DFT results

compound, symmetry, measured, functional, result
triclinic tellurium dioxide, "P-1, #2", "TeO2 (alpha, tetragonal paratellurite, P41212): electronic permittivity 5.38 (single crystal, along c, 300 K, FT-IR reflectance); TeO2 (phase not stated): refractive index 2.26 (at 633 nm, circularly polarised light); TeO2 (tellurite, Pbca): size of the birefringence 0.35 (single crystal, at 671 nm)", HSE06, electronic dielectric constant 4.62; n 2.15; Δn 0.375; R (below Eg) 0.133; electronic polarizability αe 5.89 Å³ per formula unit
BaCa2MgSi2O8, P-3, -, r²SCAN, electronic dielectric constant 3.14; ionic contribution to the dielectric constant 9.48; n 1.77; Δn 0.032; R (below Eg) 0.078; electronic polarizability αe 17.2 Å³ per formula unit
MgFeGaO4, Imma, -, r2SCAN+U and HSE06, electronic dielectric constant 3.79; ionic contribution to the dielectric constant 7.78; n 1.95; Δn 0.088; R (below Eg) 0.103; electronic polarizability αe 8.55 Å³ per formula unit
monoclinic Na2Mn2Se3, "C2/c, #15", -, HSE06, electronic dielectric constant 4.62; n 2.15; Δn 0.088; R (below Eg) 0.133; electronic polarizability αe 22.1 Å³ per formula unit